DFT results

grattarolaite (Fe3O3(PO4)) / r²SCAN+U (remark: without LO-TO splitting) / ω_max(Γ) 1080 cm-1
HgInGa4Se8 (space group P-42m) / PET-OMAD-S (machine-learned potential) / C44 23.00 GPa / isotropic Poisson ratio (VRH) 0.268 / polycrystalline longitudinal sound velocity 3.306 km/s / shear sound speed (polycrystalline) 1.862 km/s / Debye temperature Θ_D from the average sound velocity 209.8 K
Ta3RuN (space group Cmcm) / r2SCAN (remark: elastically unstable) / single-crystal elastic constant C11 449 GPa / single-crystal elastic constant C12 209 GPa / single-crystal elastic constant C13 180 GPa / single-crystal elastic constant C22 388 GPa / single-crystal elastic constant C23 216 GPa / single-crystal elastic constant C33 469 GPa
RbTiPo2 (space group C2/c) / r²SCAN+rVV10 shifted to the HSE06 gap / long-wavelength refractive index 2.56 / clamped-ion dielectric permittivity ε(∞) 6.58 / refractive index n (λ = 589 nm) 2.92 / Δn (long-wavelength limit) 0.401 / optical birefringence at 589 nm 0.491 / energy at which direct absorption first reaches 1 per micrometre 1.73 eV
Ba5Mg4Zn4 (space group I4/m) / r2SCAN / average net Bader charge per Ba atom 0.89 e / average net Bader charge per Mg atom 0.81 e / average net Bader charge per Zn atom -1.92 e
antiperovskite Mn4N / r2SCAN / average Bader volume of Mn 13.3 Å^3 / average Bader volume of N 9.7 Å^3
wurtzite ZnTe (space group P63mc), +1.12% shear deformation between [0001] and [1-100] / GW (G0W0@r²SCAN) / calculated minimum direct band gap 2.519 eV; vs measured: ZnTe (P63mc): band gap = 2.3 eV (nanostructure, micro-photoluminescence of single nanowires at room temperature)
NbWCu2Al4 (space group C222), C222 site ordering / SOGGA (remark: doubtful: it includes the strain energy of another functional's geometry) / energy per atom referenced to the C2 atomic arrangement 1.626 meV/atom
Ag3Mg2F7 (space group I4/mmm) / r2SCAN / E_hull 28 meV/atom / cohesive energy (E_coh) 3.99 eV/atom / calculated density 5.52 g cm⁻³
YScRuAg (space group P4mm) / r2SCAN / phonon-induced electrical resistivity parallel to the basal plane at 300 K 20.15 μΩ cm / e-ph resistivity at 300 K (I ∥ c) 9.808 μΩ cm / electron-phonon coupling constant λ 0.290 / mean free path l_e of conduction electrons at 300 K 9.309 nm
Ho(SeO3)Cl (space group Pnma) / r2SCAN / shortest Se–O distance 1.67 Å / shortest Ho–O distance 2.19 Å / shortest Ho–Cl distance 2.71 Å
Ti8Ir2Ga (space group C2/m) / PBEsol / frequency of the lowest Γ-point optical mode (negative values denote imaginary frequencies) 97.56 cm-1
SrFe2C2 (space group I4/mmm) / MACE-MPA-0 (machine-learned potential) / frequency of the lowest Γ-point optical mode (negative values denote imaginary frequencies) 89.60 cm-1
ordered BeSiSb0.25As1.75 (space group P1) / HSE06 / calculated lowest direct bandgap 1.56 eV / calculated E_g (with SOC) 1.19 eV
LaAg6Al6 (space group Immm) / r2SCAN (remark: metallic, and in good metals electrons carry most of the heat) / ratio of bulk to shear moduli (K/G) 2.24 / longitudinal sound velocity 4.73 km/s / shear-wave speed c_s 2.50 km/s / average speed of sound 2.80 km/s / θ_Debye 319 K / lower limit of lattice thermal conductivity 0.79 W m⁻¹ K⁻¹
CdP4 (space group P21/c) / HSE06 / calculated lowest direct bandgap 1.20 eV / calculated E_g (with SOC) 1.02 eV; vs measured: band gap = 1.0 eV (monoclinic)
a-Sn17.9Ga9.5Zn8.8In1.9O61.8 / r²SCAN+rVV10 (remark: a learned potential made the glass) / mass density (ρ) 6.16 g cm⁻³
Er2OS2 (space group P21/c) / r2SCAN / single-crystal elastic constant C44 55.3 GPa / single-crystal elastic constant C55 42.7 GPa / single-crystal elastic constant C66 62.8 GPa / single-crystal elastic constant C15 -13.5 GPa / single-crystal elastic constant C25 -2.0 GPa / single-crystal elastic constant C35 -7.9 GPa
Sr5Au2Ga (space group I4/mcm) / r2SCAN / ρλ along the worst axis 40.8 ×10⁻¹⁶ Ω m² / current spin polarisation P 13 %
Cs2SnO2 (space group P212121) / HSE06 / calculated lowest direct bandgap 2.88 eV / calculated E_g (with SOC) 2.83 eV / calculated smallest direct gap including spin–orbit coupling (SOC) 2.86 eV
LaMgAuZn2 (space group Imm2) / r2SCAN / zinc 3d occupation number per atom 10 / normalized first moment of the occupied Zn 3d projected density of states about E_F -7.39 eV
C14 NbMn2 / vdW-DF2 / spin moment per Nb atom 0.03 μ_B / spin moment per Mn atom 1.09 μ_B
Cs(NH3)OH (space group C2/m) / r²SCAN+rVV10 / average Bader volume of Cs 35.6 Å^3 / average Bader volume of O 18.6 Å^3 / average Bader volume of N 18.8 Å^3 / average Bader volume of H 3.0 Å^3
GeAs4Se7 (space group P-3m1), Se vacancy, site 2d at 1/3 2/3 0.65, in the growth that favours it most / r²SCAN+rVV10 with HSE06 band edges (remark: further charges may be stable) / defect formation energy ΔH_D,q (q = +2, E_F = E_V) 0.03 eV / defect formation energy ΔH_D,q (q = +1, E_F = E_V) 0.49 eV / defect formation energy ΔH_D,q (q = 0, E_F = E_V) 0.30 eV